1. NbVO4 [I41md]: r2SCAN+U density 5.19 g/cm³, energy above competing phases 5 meV/atom
2. rubidium hexachloroplumbate [Fm-3m]: Slack's formula on r2SCAN+rVV10's elastic constants lattice thermal conductivity at 300 K by Slack's formula 0.8 W/(m K)
3. rock-salt rubidium bromide [Fm-3m]: rSCAN volume 41 Å³/atom; vs measured: volume = 40.65 Å³/atom (diffraction)
4. CsCl-type MgRh [Pm-3m]: DFT-PBEsol mean linear thermal expansion at 300 K in the full quasi-harmonic approximation by PBEsol 13.2 10⁻⁶/K, share of the other modes' expansion at 300 K that stiffening modes cancel, by PBEsol 0.0 %